| compound | space group | system | theory | remark | result | experiment |
|---|---|---|---|---|---|---|
| InGaSeTe | - | sheet, 180°-twisted bilayer, Se-on-In stacking | SevenNet-0+D3(BJ) (machine-learned potential) | - | bilayer E_bind per unit area 0.352 J/m^2 | - |
| NiAgAl | No. 107 | lattice parameters set to NiCuAl values | DFT-PBEsol | - | product of resistivity and electron mean free path in the ab plane 6.847 10⁻¹⁶ Ω m²; out-of-plane (c-axis) ρλ product 8.646 10⁻¹⁶ Ω m² | - |
| NaSbTe₂ | No. 166 | - | r²SCAN+rVV10 | - | ρ 5.35 g cm⁻³; signed distance to the hull of all other phases (positive above) -30 meV/atom; crystal binding energy relative to isolated atoms 2.77 eV per atom | NaSbTe2 (cubic, Fm-3m): density = 5.24 g/cm³ (calculated from lattice parameters; quenched, metastable) |
| TiNb₂B₂ | No. 127 | - | DFT-PBE | - | magnetic moment 0.00 Bohr magnetons per atom | - |
| EuGa₄ | No. 139 | - | DFT-PBE | - | site magnetic moment (max.) 6.81 Bohr magnetons; saturation magnetic polarisation J_s 0.77 T; absolute spin polarisation at the Fermi level 36 %; min(E_non-FM) − E_FM 1 meV per magnetic atom | saturation moment per atom = 1.38 μB (single crystal, in a saturating field, saturation magnetization) |
| Cs₂RuCl₄F₂ | No. 139 | - | r²SCAN+rVV10 | the magnetic order is undecided | site magnetic moment (max.) 1.14 Bohr magnetons; saturation magnetic polarisation J_s 0.00 T; min(E_non-FM) − E_FM -1 meV per magnetic atom | - |
| ScTiN2 | I41/amd | - | DFT-HSE06 | - | computed electronic band gap 0.00 eV | - |
| Ca(SCN)2 | P-4m2 | - | r²SCAN, of the electrons alone, at long wavelengths | - | refractive index n 1.826; birefringence 0.444 | - |